PET-OMAD-S (machine-learned potential) gives Ga4Sb3As (P3m1, trigonal) (remark: metallic, and in good metals electrons carry most of the heat; the lattice part leaves out scattering by electrons, so may be too high) a Tr(κL)/3 at room temperature of 14.98 W m⁻¹ K⁻¹, a phonon thermal conductivity κph in the plane normal to c at room temperature of 15.97 W m⁻¹ K⁻¹, a c-axis lattice thermal conductivity at room temperature of 13.00 W m⁻¹ K⁻¹ and an average κL at room temperature (isotopically pure) of 15.21 W m⁻¹ K⁻¹. In experiments on GaAs0.25Sb0.75 (alloy, F-43m), the thermal conductivity is 0.058 W/(cm K) (ceramic, 300 K, total, hot pressed).
r2SCAN predicts that cinnabar-type HgSe (remark: doubtful) has a Tr(κL)/3 at room temperature of 0.496 W m⁻¹ K⁻¹, a phonon thermal conductivity κph in the plane normal to c at room temperature of 0.417 W m⁻¹ K⁻¹, a c-axis lattice thermal conductivity at room temperature of 0.653 W m⁻¹ K⁻¹ and an average κL at room temperature (isotopically pure) of 0.498 W m⁻¹ K⁻¹. Experimentally, HgSe (F-43m) has a thermal conductivity of 1 W/(m K) (300 K) and a thermal conductivity of 0.01 W/(cm K), or 1 W/(m K) (300 K, lattice part).
r2SCAN predicts that ZnMg3O4 (Pmmm, orthorhombic) (+1.2% biaxial strain in the (001) plane) has a Tr(κL)/3 at room temperature of 17.29 W m⁻¹ K⁻¹ and an average κL at room temperature (isotopically pure) of 17.80 W m⁻¹ K⁻¹.
r2SCAN gives sphalerite (ZnS) (+3% shear strain between [110] and [001]) a Tr(κL)/3 at room temperature of 32.45 W m⁻¹ K⁻¹ and an average κL at room temperature (isotopically pure) of 36.31 W m⁻¹ K⁻¹. When ZnS (cubic, F-43m) is measured, the thermal conductivity is 27 W/(m K) (single crystal, undoped).
PET-OMAD-S+D3(BJ) (machine-learned potential) gives Al2InBN4 (P-42m, tetragonal) (at 2.5 GPa) a Tr(κL)/3 at room temperature of 57.79 W m⁻¹ K⁻¹, a phonon thermal conductivity κph in the plane normal to c at room temperature of 60.52 W m⁻¹ K⁻¹, a c-axis lattice thermal conductivity at room temperature of 52.34 W m⁻¹ K⁻¹ and an average κL at room temperature (isotopically pure) of 58.40 W m⁻¹ K⁻¹.
PET-OMat-S (machine-learned potential) gives AlScN2 (P3m1, trigonal) (at 2.5 GPa) a Tr(κL)/3 at room temperature of 63.25 W m⁻¹ K⁻¹, a phonon thermal conductivity κph in the plane normal to c at room temperature of 66.29 W m⁻¹ K⁻¹, a c-axis lattice thermal conductivity at room temperature of 57.16 W m⁻¹ K⁻¹ and an average κL at room temperature (isotopically pure) of 63.28 W m⁻¹ K⁻¹.
r2SCAN gives anatase TiO2 (I41/amd) a Tr(κL)/3 at room temperature of 11.82 W m⁻¹ K⁻¹, a phonon thermal conductivity κph in the plane normal to c at room temperature of 14.20 W m⁻¹ K⁻¹, a c-axis lattice thermal conductivity at room temperature of 7.048 W m⁻¹ K⁻¹ and an average κL at room temperature (isotopically pure) of 11.86 W m⁻¹ K⁻¹. As measured, TiO2 (I41/amd) has a thermal conductivity of 13.9 W/(m K) (film, 345 nm, in the basal plane, 295 K, beam-offset time-domain thermoreflectance) and a thermal conductivity of 4.3 W/(m K) (film, 345 nm, along c, 295 K, time-domain thermoreflectance). As measured, TiO2 (anatase, I41/amd) has a thermal conductivity of 5.7 W/(m K) (300 nm polycrystalline sputtered film, through-thickness, electrical conductivity below 3 S/m, pulsed light heating thermoreflectance).